DFT results

Ba2LuBiO6 (R-3, No. 148) | G0W0 with spin-orbit coupling | theoretical energy band gap 3.5 eV
Hf4C3O (R-3m, No. 166) | SevenNet-0 (machine-learned potential) | bulk modulus 226 GPa
Hf2Rh9Sn (P4/mmm) | DFT (r2SCAN) | hafnium 5d occupation number per atom 2.8 | band center ε_5d − EF of occupied Hf states -2.90 eV | rhodium 4d occupation number per atom 8.3 | band center ε_4d − EF of occupied Rh states -2.58 eV | tin 5s occupation number per atom 1.4 | band center ε_5s − EF of occupied Sn states -7.96 eV
Ca3Zn4Ge4 (Immm, No. 71) | DFT (r2SCAN) | C_abs/V of a small sphere in water (400–700 nm) 8.5 μm²/μm³ | C_abs/V of a small sphere in water (700–1350 nm) 3.3 μm²/μm³
TiRu (111) [Pm-3m] on top of AlGa3N4 (010) [Cm] [wurtzite (11-20)] | r2SCAN+rVV10 | minimum interfacial distance 1.90 Å | interface dipole barrier -0.878 eV
YPSe2S2 (P-1, No. 2) | r2SCAN+rVV10 | energy per unit area required to peel a layer from the bulk 15.2 meV/Å^2 | energy cost per atom of exfoliating a layer 54 meV/atom | ionisation energy I of the free-standing layer 6.34 eV | monolayer electron affinity χ 4.27 eV
thallous arsenate (P63, No. 173), 300 K | DFT (r2SCAN) | frequency at 50% cumulative lattice thermal conductivity for 100 nm grains 20 cm^-1 | frequency at 90% cumulative lattice thermal conductivity for 100 nm grains 135 cm^-1
P42/mnm ZnF2(101) on P21/c Bi2O3(010) | r2SCAN+rVV10 | work per unit area to separate the interface into two free surfaces 0.724 J m⁻² | minimum interfacial distance 1.89 Å | interface dipole barrier 0.964 eV
CoAgSn2 (P-3m1, No. 164) | PET-OMat-S (machine-learned potential) | min. optical phonon freq. at Γ (imag. as negative) 95.23 cm^-1
scandium monogermanide (Cmcm, No. 63), XPS Sc 2p signal, reference: scandium, in space group 194 | DFT (r2SCAN) | XPS binding energy referenced to EF 398.53 eV | binding energy shift ΔEB 0.23 eV | ΔBE (initial-state contribution) 0.11 eV | screening contribution to ΔEB 0.12 eV
Au3GeBi2 (Imm2) | DFT (r2SCAN) | L* (CIELAB colour) 88 | a* -1 | CIELAB b* 1 | CIELAB chroma C* 1
MgAu2Bi (P4/mmm, No. 123) | DFT (r2SCAN) | N_5d(EF) of Au in states/(eV·Au atom) 0.055 | N_6s(EF) of Bi in states/(eV·Bi atom) 0.025 | N_6p(EF) of Bi in states/(eV·Bi atom) 0.46
a-Lu0.6Zr0.4O1.03N0.44/GaN stack | r2SCAN with hybrid band edges (remark: a learned potential made the glass) | hole tunneling barrier -0.31 eV
TlAg2MoCl6 (R-3) | r2SCAN+U+rVV10 | EFG tensor eigenvalue Vzz for Tl -7.18 ×10²¹ V/m² | asymmetry parameter η of the Tl EFG tensor 0.00 | EFG tensor eigenvalue Vzz for Ag 2.56 ×10²¹ V/m² | asymmetry parameter η of the Ag EFG tensor 0.00 | EFG tensor eigenvalue Vzz for Mo -0.051 ×10²¹ V/m² | asymmetry parameter η of the Mo EFG tensor 0.28
Pr12Ni6Zn (Im-3, No. 204) | r2SCAN with the coupling to phonons | r2SCAN electronic specific heat coefficient γ, including any spin-orbit correction 54.41 mJ/(mol K²)
AcNiPuS4 (P-1, No. 2) | hybrid DFT (HSE06) | theoretical energy band gap 1.2 eV
Cu3AsTe4 (I-42m, No. 121) | r2SCAN+rVV10 | dNN(Cu–Te) 2.52 Å | dNN(As–Te) 2.68 Å
Rb4P2S6·6H2O (P21/c) | DFT (r2SCAN) | B/G 1.90 | P-wave velocity VP 3.48 km/s | sound velocity vT (shear mode) 1.94 km/s | vm 2.16 km/s | T_Debye 254 K | minimum phonon thermal conductivity 0.64 W/mK
CsAuSeS2 (C2/c, No. 15) | r2SCAN+rVV10 | EFG tensor eigenvalue Vzz for Cs 3.16 ×10²¹ V/m² | asymmetry parameter η of the Cs EFG tensor 0.20 | size of the Cs NMR quadrupolar coupling CQ 0.262 MHz | highest pure quadrupole resonance frequency of cesium 0.056 MHz | EFG tensor eigenvalue Vzz for Se -66.0 ×10²¹ V/m² | asymmetry parameter η of the Se EFG tensor 0.33
MgY3Pd2CuAl2 (Amm2, No. 38), (010) face, 12.3 Å thick | vdW-DF-C09 (remark: doubtful: it includes the strain energy of another functional's geometry) | E_surf 1.8 J m⁻²
Y3Co4Al12 (P63/mmc, No. 194) | DFT (r2SCAN) | EFG tensor eigenvalue Vzz for Y 4.16 ×10²¹ V/m² | asymmetry parameter η of the Y EFG tensor 0.34
PdAlTe4 (C2/m, No. 12) | r2SCAN+rVV10 | C_abs/V of a small sphere in water (400–700 nm) 24 μm²/μm³ | C_abs/V of a small sphere in water (700–1350 nm) 4.0 μm²/μm³
trilithium vanadate (Pnma, No. 62) | DFT (r2SCAN) | per-axis rms displacement of Li atoms from equilibrium at 0 K 0.082 Å | per-axis rms displacement of V atoms from equilibrium at 0 K 0.039 Å | per-axis rms displacement of O atoms from equilibrium at 0 K 0.060 Å
Ca4FeSn8 (Pmm2) | DFT (r2SCAN) | iron 3d occupation number per atom 6.8 | band center ε_3d − EF of occupied Fe states -2.68 eV | tin 5s occupation number per atom 1.6 | band center ε_5s − EF of occupied Sn states -7.07 eV | tin 5p occupation number per atom 3.0 | band center ε_5p − EF of occupied Sn states -2.37 eV
MnFeB2 (Amm2), +4.5% biaxial strain in the (001) plane | AM05 | volume 8 Å³/atom
LuNiP (P63/mmc, No. 194) | DFT (r2SCAN) | free-carrier plasma frequency 3.90 eV | RMS Fermi velocity 4.85 ×10⁵ m/s | ρ0λ product 16.6 ×10⁻¹⁶ Ω m² | lowest free-carrier plasma energy 3.59 eV | largest principal value of ωp 4.04 eV | electrical resistivity times electron mean free path (ρ·λ) for transport along the best axis 16.5 ×10⁻¹⁶ Ω m²
Cu2Ag4Au5 (Pbam, No. 55) | DFT (r2SCAN) | ⟨V_Bader⟩(Cu) 11.3 Å^3 | ⟨V_Bader⟩(Ag) 15.9 Å^3 | ⟨V_Bader⟩(Au) 19.0 Å^3
ordered In0.5Ga0.5S (P3m1, No. 156) | rVV10 | electron effective mass 0.12 m0
Mg14MnVO16 (P4/mmm, No. 123) | r2SCAN+U shifted to the HSE06 gap | index of refraction at 589 nm for light polarized perpendicular to the c-axis 1.77 | real part of the refractive index for E ∥ c at 589 nm 1.79
4H SiC (10-10) on top of Xe (100) [Fm-3m] | r2SCAN+rVV10 | work per unit area to separate the interface into two free surfaces 0.17 J m⁻² | minimum interfacial distance 3.77 Å | interface dipole barrier 0.28 eV
L12 Fe3Ga, Nb_{Ga} center, 1 out of 8 | DFT (PBEsol) | energy of substitution 1.0 eV
chromium orthoniobate (I41md, No. 109) | r2SCAN+U | bulk modulus 223 GPa [experiment: CrNbO4 (alloy, P42/mnm): bulk modulus 180 GPa]